Calculated properties

Q: What does PBEsol give for NiTiSi in C2/m?
A: The density of states within about 0.2 eV of the Fermi level is 0.738 states/eV per atom, the shear modulus (Hill average) is 73.92 GPa, the Young's modulus (Hill average) is 195.2 GPa, the Drude plasma energy (mean over directions) is 3.287 eV, the resistivity times mean free path, ρλ (mean over directions) is 12.62 10⁻¹⁶ Ω m² and the Poisson's ratio (Hill average) is 0.320.

Q: What does r²SCAN+SOC give for PtWZr6 in I4/mmm (-1.6% [110] uniaxial strain)?
A: The density of states within about 0.2 eV of the Fermi level is 1.026 states/eV per atom, the energy relative to the unstrained cell is 2.408 meV/atom and the uniaxial stress, positive in tension is -2.311 GPa.

Task: estimate the OFR2 result for W2TaS4Se2 in Cm.
Answer: density of states within about 0.2 eV of the Fermi level 0.351 states/eV per atom

Q: What does PBEsol give for W2NbCN2 in Amm2?
A: The density of states within about 0.2 eV of the Fermi level is 0.336 states/eV per atom, the shear modulus (Hill average) is 231.3 GPa, the Young's modulus (Hill average) is 576.2 GPa, the Drude plasma energy (mean over directions) is 4.343 eV, the resistivity times mean free path, ρλ (mean over directions) is 12.76 10⁻¹⁶ Ω m² and the Poisson's ratio (Hill average) is 0.246.

Q: What does PBEsol give for InPt5Ge in P4/mmm (biaxially strained by +0.75% in the (001) plane)?
A: The density of states within about 0.2 eV of the Fermi level is 0.513 states/eV per atom, the energy relative to the unstrained cell is 1.560 meV/atom and the mean in-plane stress, positive in tension is 2.027 GPa.

Task: estimate the HSE06 result for Mn2HfAs2 in I4/mmm.
Answer: density of states within about 0.2 eV of the Fermi level 0.433 states/eV per atom, shear modulus (Hill average) 76.42 GPa, Young's modulus (Hill average) 202.5 GPa, elastic constant C11 305.0 GPa, elastic constant C12 128.2 GPa and elastic constant C13 136.5 GPa

Q: What does revTPSS give for ScZr3Al2 in P-4m2 (on the lattice of ScZr3Sn2)?
A: The density of states within about 0.2 eV of the Fermi level is 0.862 states/eV per atom.

Q: What does rVV10 give for PtZrHfTe6 in P3m1?
A: The density of states within about 0.2 eV of the Fermi level is 0.304 states/eV per atom, the shear modulus (Hill average) is 21.17 GPa, the Young's modulus (Hill average) is 52.96 GPa, the elastic constant C11 is 88.51 GPa, the elastic constant C12 is 24.85 GPa and the elastic constant C13 is 18.45 GPa.

Q: What does PBEsol give for TaTi2Ru in P4/mmm (on the lattice of ZrTi2Ru)?
A: The density of states within about 0.2 eV of the Fermi level is 0.909 states/eV per atom, the mean Fermi velocity is 3.600 10⁵ m/s, the Drude plasma energy (mean over directions) is 4.716 eV, the Drude plasma energy (in the basal plane) is 5.287 eV, the Drude plasma energy (along c) is 3.288 eV and the resistivity times mean free path, ρλ (mean over directions) is 9.501 10⁻¹⁶ Ω m².

Q: What does OFR2 give for Zr2Hf2CN3 in Pmm2?
A: The density of states within about 0.2 eV of the Fermi level is 0.307 states/eV per atom.

Q: What does HSE06 give for the (10-10) surface of Mn6Ge2P in P-62m (10.9 Å film)?
A: The density of states within about 0.2 eV of the Fermi level is 0.447 states/eV per atom, the spin polarisation near the Fermi level is -29.72 % and the largest spin moment on one atom is 4.023 μB.

Task: estimate the mBEEF result for hcp cobalt metal in P63/mmc (uniaxial [1-100] strain of +2%, laterally clamped).
Answer: density of states within about 0.2 eV of the Fermi level 0.809 states/eV per atom, spin polarisation near the Fermi level -69.02 %, largest spin moment on one atom 1.785 μB, energy relative to the unstrained cell 3.271 meV/atom and uniaxial stress, positive in tension 5.606 GPa
In experiments on unstrained Co (P63/mmc), the ordered moment is 1.71 μB (powder, for Co).